We ran a dielectric-dependent hybrid+SOC on the LaScO$_3$–SrTiO$_3$ heterointerface, coherently strained to (001)-oriented GdScO$_3$ (remark: this method failed a lab check: barrier for electrons) and found that its CBM of SrTiO$_3$ relative to LaScO$_3$ is -2.54 eV.
We ran HSE06 on MoSmBa$_2$O$_6$ (P$\bar{1}$, no. 2) (remark: 4f levels left out) and found that its calculated E$_g$ (direct) is 1.28 eV.
When Sn$_3$Zn$_2$Ca$_3$ (Cmcm, no. 63) is calculated with r²SCAN, the cell volume per atom is 25.5 Å³/atom.
We ran r²SCAN on HfZr4N5 (I4/m) and found that its worst-axis ρ$_{0λ}$ is 8.89 ×10⁻¹⁶ Ω m².
When P21/c MoO2(010) on Fm-3m K2Te(111) is calculated with r²SCAN+rVV10, the shortest nearest-neighbour distance across the interface is 2.45 angstrom and the interface dipole is 3.00 eV.
When GaPd$_3$Sr$_4$ (Pmm2, no. 25) is calculated with r²SCAN, the bare intraband plasma frequency ħω_p is 2.99 eV, the lowest bare plasma energy over all polarisations is 1.91 eV, the lowest bulk plasmon energy is 6.77 eV, the plasmonic figure of merit −ε′/ε″ at 633 nm is 0.28, the total solar absorptance of an opaque surface is 46 % and the daylight transmission at 10 nm thickness is 40 %.
When AgPtB (R$\bar{3}$m, no. 166) is calculated with r²SCAN, the worst-axis ρ$_{0λ}$ is 46.7 ×10⁻¹⁶ Ω m².
We ran revTPSS on Sc2Mg2Ag (I4/mmm) and found that its ΔE$_f$ is -0.11 eV atom⁻¹.
When SrScB$_2$O$_6$ (R$\bar{3}$, no. 148) is calculated with r²SCAN, the electric field gradient V$_{zz}$ at O is 2.89 ×10²¹ V/m², the asymmetry parameter of the electric field gradient at O is 0.82, the magnitude of the O quadrupole coupling constant is 1.79 MHz and the max. NQR freq. (O) is 0.487 MHz.
We ran r²SCAN+rVV10 on trirutile Bi$_2$MgO$_6$ (110) on a rhombohedral BaTiO$_3$ (11$\bar{2}$0) substrate and found that its W$_{sep}$ is 1.48 J/m2, its shortest nearest-neighbour distance across the interface is 2.10 angstrom and its interface dipole is 1.51 eV.
We ran r²SCAN on the (20$\bar{2}$1) surface of ZnTi$_2$N MAX phase and found that its γ$_{surf}$ is 1.93 J/m2.
We ran r²SCAN on TiPb$_3$O$_5$ (P2$_1$, no. 4) (for T = 300 K) and found that its κ$_L$,a is 1.1 W m-1 K-1, its phonon thermal conductivity along b is 0.88 W m-1 K-1 and its phonon thermal conductivity parallel to c is 1.2 W m-1 K-1.
We ran r²SCAN+rVV10 on V$_2$O$_9$Se$_2$ (P2$_1$/c, no. 14) and found that its distance between the nearest vanadium and oxygen atoms is 1.57 angstrom and its distance between the nearest selenium and oxygen atoms is 1.70 angstrom.
When AuSn (Cmcm) is calculated with MACE-MPA-0 (machine-learned potential) (remark: doubtful: it relaxed to a cell whose proportions differ from the given one's by over 8%), the cell volume per atom is 22.8 Å³/atom. In experiments on AuSn (P63/mmc), the volume is 22.35 Å³/atom (diffraction).
We ran r²SCAN on ZnRhTi (Cmcm, no. 63) and found that its ΔE$_f$ is -0.62 eV atom⁻¹.
We ran r²SCAN+rVV10 on CrB-type TaB (010) on a rhombohedral NaTlO$_2$ (10$\bar{1}$1) substrate and found that its shortest nearest-neighbour distance across the interface is 1.82 angstrom and its interface dipole is 0.699 eV.
We ran r²SCAN+rVV10 on LiCsBr$_2$ (P4/nmm, no. 129) and found that its c$_V$(298 K) is 0.319 J g⁻¹ K⁻¹.
When Cu$_5$SrP$_3$ (Cmcm, no. 63) is calculated with r²SCAN, the worst-axis ρ$_{0λ}$ is 41.7 ×10⁻¹⁶ Ω m².
When KLi$_2$O$_3$H$_3$ (P2$_1$/m, no. 11) is calculated with r²SCAN+rVV10 and r²SCAN, the strongest infrared line wavenumber is 3553 cm^-1, the integrated intensity of the strongest infrared absorption band is 830 km/mol, the IR intensity summed over all modes is 3933 km/mol and the highest polar longitudinal optical phonon frequency is 3746 cm^-1.
When the (001) surface of InAu$_3$Sr$_2$Ge$_4$ (P$\bar{4}$m2, no. 115) (Ge termination above AuIn) is calculated with r²SCAN, the workfunction is 4.69 eV.
We ran r²SCAN on HfSrGe$_2$O$_7$ (C2, no. 5) (remark: signs depend on the cell's orientation) and found that its piezoelectric matrix element e$_{34}$ (stress-charge form) is -0.73 C/m2 and its piezoelectric matrix element e$_{36}$ (stress-charge form) is -0.07 C/m2.
We ran r²SCAN on Ag$_2$EuSrS$_2$F$_2$ (P4mm, no. 99) and found that its avg. Bader charge (Ag) is 0.29 e, its avg. Bader charge (Sr) is 1.64 e, its avg. Bader charge (Eu) is 1.66 e, its avg. Bader charge (S) is -1.08 e and its avg. Bader charge (F) is -0.85 e.
When LiNaSe (P4/nmm, no. 129) is calculated with PBEsol, the ΔE$_f$ is -1.17 eV atom⁻¹.
When amorphous ZrScHfON (26.6 at.% Zr, 8.3 at.% Sc, 4.8 at.% Hf, 30.8 at.% O and 29.6 at.% N) is calculated with r²SCAN+rVV10 (remark: a learned potential made the glass), the mass per unit volume is 5.753 g cm⁻³, the Young's modulus is 149.215 GPa, the average cation coordination number is 5.784, the bond length averaged over all bonds is 2.152 angstrom and the ΔE$_f$ is -2.677 eV atom⁻¹.